According to MS0, orthorhombic gold indium antimonide Au₆InSb [Pmm2] ([100] axis strained uniaxially by +3%) (remark: doubtful: the k-mesh, or the interpolation on it, may be too coarse) has a density of states within about 0.2 eV of the Fermi energy of 0.283 states/eV per atom. At the SCAN+rVV10 level, tetragonal gold indium bismuth antimonide Au₂In₂BiSb [P4̄m2] shows a density of states within about 0.2 eV of the Fermi energy of 0.317 states/eV per atom. According to DFT-LDA, trigonal lanthanum gallium silicide LaGa₂Si₂ [P3̄m1] has a density of states within about 0.2 eV of the Fermi energy of 0.412 states/eV per atom. According to SOGGA, monoclinic calcium copper germanide Ca₂CuGe₂ [C2/m] has a density of states within about 0.2 eV of the Fermi energy of 0.332 states/eV per atom. According to HSE06 hybrid DFT, cubic intermetallic Rh₂ZnAl [Fm3̄m] has a density of states within about 0.2 eV of the Fermi energy of 0.217 states/eV per atom and a mean Fermi velocity ⟨v_F⟩ of 10.12 10⁵ m/s. According to rSCAN, rhombohedral In₅N₂PAs₂ [R3m] has a density of states within about 0.2 eV of the Fermi energy of 0.077 states/eV per atom. According to HISS, the (100) surface of Zr2Rh2Au [P4/mbm] (11.0 Å film) (remark: doubtful: the cells may differ in a second way, such as a distortion that only some of them made, so their differences needn't come from the stated change) has a density of states within about 0.2 eV of the Fermi energy of 0.384 states/eV per atom. At the HSE06 hybrid DFT level, cubic intermetallic Ta₂WTi [Fm3̄m] shows a density of states within about 0.2 eV of the Fermi energy of 1.140 states/eV per atom. According to optB88-vdW, orthorhombic lead palladium oxide Pb₂Pd₃O₅ [Cmmm] (15 GPa) (remark: doubtful) has a density of states within about 0.2 eV of the Fermi energy of 0.571 states/eV per atom. At the r2SCAN meta-GGA level, the (112̄0) facet of rhombohedral strontium nickel copper silicide SrNiCuSi [R3m] (4.0 Å thick layer) shows a density of states within about 0.2 eV of the Fermi energy of 0.947 states/eV per atom. At the r2SCAN meta-GGA level, TiNbMo5 [Fmm2] (+1% uniaxial strain along [010]) shows a density of states within about 0.2 eV of the Fermi energy of 0.794 states/eV per atom, a strain energy of 1.085 meV atom⁻¹ and a uniaxial stress (tension positive) of 2.364 GPa. At the r2SCAN meta-GGA level, Mo2Al3 [I4/mmm] (remark: doubtful) shows a density of states within about 0.2 eV of the Fermi energy of 0.459 states/eV per atom. According to HSE06 hybrid DFT, HfAuAl [P63/mmc] has a density of states within about 0.2 eV of the Fermi energy of 0.416 states/eV per atom and a structural energy difference relative to the F4̄3m form of 13.31 meV atom⁻¹. At the GGA-PBEsol level, MgZr2Mo [P4/mmm] (+1.5% uniaxial strain along [001]) shows a density of states within about 0.2 eV of the Fermi energy of 0.974 states/eV per atom, a mean Fermi velocity ⟨v_F⟩ of 3.146 10⁵ m/s, a strain energy of 0.733 meV atom⁻¹ and a uniaxial stress (tension positive) of 0.705 GPa. According to r2SCAN meta-GGA, monoclinic intermetallic Co₃Pt₃Cu [Cm] has a density of states within about 0.2 eV of the Fermi energy of 0.730 states/eV per atom, a DOS spin polarization near E_F of -59.92 % and a maximum atom-resolved spin moment of 2.087 μB. According to DFT-LDA, tetragonal calcium cobalt nickel germanide CaCoNiGe₂ [I4̄m2] (-3% (001) biaxial strain) has a density of states within about 0.2 eV of the Fermi energy of 0.679 states/eV per atom, a maximum atom-resolved spin moment of 0.000 μB and a mean biaxial stress (tension positive) of -4.323 GPa. At the r²SCAN+SOC level, hexagonal ordered HfSb₀.₂₅As₀.₂₅P₀.₅ [P6̄m2] shows a density of states within about 0.2 eV of the Fermi energy of 0.198 states/eV per atom. According to LDA (VWN), tetragonal zirconium ruthenium silicide ZrRu₄Si₃ [P4/mmm] (with the lattice vectors of ZrRu₄Al₃) has a density of states within about 0.2 eV of the Fermi energy of 0.239 states/eV per atom. At the OFR2 level, TaNbCo6 [Pmm2] shows a density of states within about 0.2 eV of the Fermi energy of 0.929 states/eV per atom, a DOS spin polarization near E_F of -40.05 % and a maximum atom-resolved spin moment of 1.210 μB. According to GGA-PBEsol, tetragonal scandium tin telluride ScSnTe [P4/nmm] (-0.5% (001) biaxial strain) has a density of states within about 0.2 eV of the Fermi energy of 0.490 states/eV per atom, a strain energy of 0.557 meV atom⁻¹ and a mean biaxial stress (tension positive) of -0.823 GPa. According to rev-vdW-DF2, rhombohedral intermetallic SrMgPd₄Sn₂ [R3̄m] has a density of states within about 0.2 eV of the Fermi energy of 0.440 states/eV per atom. According to DFT-LDA, tetragonal intermetallic Nb₃TiRh₂ [P4mm] has a density of states within about 0.2 eV of the Fermi energy of 0.944 states/eV per atom. At the r²SCAN+rVV10 level, trigonal MoSnSSe₃ [P3m1] (1.5 GPa) shows a density of states within about 0.2 eV of the Fermi energy of 0.256 states/eV per atom. According to r²SCAN+rVV10, the (100) surface of TiCuGeSi [P4/nmm] (9.0 Å film) has a density of states within about 0.2 eV of the Fermi energy of 0.618 states/eV per atom. At the GGA-PBEsol level, tetragonal intermetallic BaMgAl₃ [I4̄m2] shows a density of states within about 0.2 eV of the Fermi energy of 0.358 states/eV per atom, a Hill shear modulus of 35.72 GPa, an E_VRH of 86.06 GPa, an elastic constant C11 of 82.40 GPa, an elastic constant C12 of 27.41 GPa and an elastic constant C13 of 32.50 GPa. According to MS0, Hf4Ru3Co [Pmmm] (+1% biaxial strain in the (001) plane, other dimensions held) has a density of states within about 0.2 eV of the Fermi energy of 0.383 states/eV per atom, a DOS spin polarization near E_F of 43.97 % and a maximum atom-resolved spin moment of 1.507 μB. According to GGA-PBEsol, monoclinic intermetallic Rh₃Pt₇ [C2/m] has a density of states within about 0.2 eV of the Fermi energy of 1.762 states/eV per atom, a Hill shear modulus of 103.0 GPa, an E_VRH of 276.5 GPa, a ν_VRH of 0.342, a polycrystalline P-wave velocity of 4.739 km/s and a transverse acoustic velocity v_T in polycrystalline form of 2.323 km/s. At the r2SCAN meta-GGA level, B2 TiCo [Pm3̄m] shows a density of states within about 0.2 eV of the Fermi energy of 0.615 states/eV per atom, a mean Fermi velocity ⟨v_F⟩ of 4.101 10⁵ m/s, a DOS spin polarization near E_F of 66.20 %, a Hill shear modulus of 88.00 GPa, an E_VRH of 223.0 GPa and an elastic constant C11 of 274.4 GPa. In experiments on it, the shear modulus is 54 GPa, the Young's modulus is 143 GPa and the C11 is 203 GPa (rectangular parallelepiped resonance). According to GGA-PBEsol, Nb3W2Mo [Amm2] has a density of states within about 0.2 eV of the Fermi energy of 0.620 states/eV per atom, a Hill shear modulus of 86.86 GPa, an E_VRH of 233.1 GPa, a directionally averaged bare plasma frequency of 7.693 eV, an orientationally averaged ρλ figure of merit of 7.130 10⁻¹⁶ Ω m² and a ν_VRH of 0.342. At the rev-vdW-DF2 level, monoclinic niobium gallium chloride Nb₂GaCl₆ [C2/m] shows a density of states within about 0.2 eV of the Fermi energy of 0.170 states/eV per atom. According to HSE06 hybrid DFT, monoclinic intermetallic Ti₃Nb₂Mo₂ [C2/m] has a density of states within about 0.2 eV of the Fermi energy of 0.823 states/eV per atom. At the GGA-PBEsol level, the (100) facet of tetragonal intermetallic Y₂InSn₂ [P4/mbm] (11.6 Å thick layer) (remark: doubtful) shows a density of states within about 0.2 eV of the Fermi energy of 0.491 states/eV per atom.